crystal, symmetry, system, functional, remark, result, experimental value
NiAs-type AlAs, -, -, PET-OMat-S (machine-learned potential), without LO-TO splitting, highest phonon wavenumber at q = 0 (without LO–TO splitting) 327 1/cm, "AlAs (zinc blende, F-43m): highest zone-centre phonon 363 cm⁻¹ (Raman)"
trigonal Hg5MnSe2Te4, "P3m1, trigonal", -, DFT (r2SCAN), not the ground state, total magnetic moment per atom 0.41 μB per atom, -
Sc2ZrTi2N5, Immm, no spin, DFT (r2SCAN), -, average volume per atom 10.7 Å³ per atom, -
orthorhombic GdNiAl2, "Cmcm, orthorhombic", -, "r2SCAN, Reuss's bound at 300 K", -, bulk modulus (Reuss bound) at 300 K calculated with r²SCAN 86.4 GPa, -